distrontium titanate (P2_1/c) was studied in r2SCAN meta-GGA, where its energy of formation equals -3.31 eV per atom. When Sr2TiO4 (I4/mmm) is measured, the formation enthalpy is -2288 kJ/mol (298 K, Kubaschewski's thermochemical tables). Mg3Al2Se6 (R-3m) was studied in r2SCAN+rVV10, where its energy of formation equals -1.26 eV per atom. Ag2MnSbS4 (I-42m) was studied in DFT (PBEsol), where its energy of formation equals -0.20 eV per atom. BaPtCm2O5 (P4/mbm) was studied in r2SCAN meta-GGA, where its energy of formation equals -2.79 eV per atom. Within SevenNet-l3i5 (machine-learned potential), TaZrMn4 (F-43m) is found to have an energy of formation of -0.24 eV per atom. Hf2ZnCu (P4/mmm) was studied in LAK (remark: doubtful: it includes the strain energy of another functional's geometry), where its energy of formation equals -0.09 eV per atom. TaAuAl2 (P4/mmm) was studied in r2SCAN meta-GGA, where its energy of formation equals -0.33 eV per atom. Within DFT (PBEsol), CV2 (P-3m1) is found to have an energy of formation of -0.50 eV per atom. As measured, CV2 (phase not stated) has a formation enthalpy of -147.5 kJ/mol (298 K).